Computed values

r2SCAN+rVV10 run on InF3 (R-3c) finished: volume = 14.0 Å³/atom; vs experimental value: volume 15.19 Å³/atom (diffraction)
r²SCAN run on Ta6S (P-1) finished: energy of formation = -0.32 eV/atom
r2SCAN+rVV10 with HSE06 band edges run on La2O2S(01-11) covered by GaP(110) finished: valence offset (film less substrate) = 1.49 eV, conduction offset (film less substrate) = -0.38 eV
r²SCAN run on TiCrAgS4 (P21/m) finished: energy of formation = -1.02 eV/atom